Simulation summary

compound; space group; system; theory; result; experimental value
chalcopyrite copper indium ditelluride; -; -; LDA; V/N 28.4 Å³/atom; volume = 29.33 Å³/atom (diffraction)
rhombohedral TaLi₃SeS₃; R3m; -; r2SCAN+rVV10 shifted to the HSE06 gap; "E_onset (direct absorption, α = 1/μm) 4.25 eV; theoretical optical absorption onset relative to Eg 0.29 eV; E_onset (direct absorption, α = 10/μm) 4.29 eV; direct absorption coefficient at 589 nm 0.00 per μm; ideal solar conversion efficiency of a 0.5 micron thick PV cell without phonon-assisted absorption 0.0 %"; -
brannerite-type ZnV2O6; C2/m; -; r²SCAN; "E above hull 5 meV/atom; energy of cohesion 5.43 eV per atom; density 4.36 g/cm³"; ZnV2O6 (C2): density = 4350 kg/m³, or 4.35 g/cm³
CdC5ONH5Cl2; C2/c; -; r2SCAN and r2SCAN+rVV10; static dielectric constant ε0 5.9; -
triclinic Ti₁₁Ba₄O₂₆; P1; -; r²SCAN; "bulk modulus divided by modulus of rigidity 1.99; P-wave velocity VP 6.55 km s⁻¹; transverse wave speed cT 3.59 km s⁻¹; average acoustic velocity 4.00 km s⁻¹; characteristic Debye temperature Θ 506 K; amorphous limit of the lattice thermal conductivity 1.4 W m⁻¹ K⁻¹"; -
monoclinic BaGe₂Br₆; C2/m; -; HSE; theoretical bandgap 3.11 eV; -
cubic Cr₄GeS₈; F4̄3m; at 600 kelvin; r²SCAN; "median MFP of heat-carrying phonons 60 nm; median speed of heat-carrying phonons 3.1 km s⁻¹; median lifetime of the phonons responsible for heat conduction 17 ps"; -
orthorhombic Ni₅Ge; Cmmm; -; r²SCAN; V/N 10.9 Å³/atom; -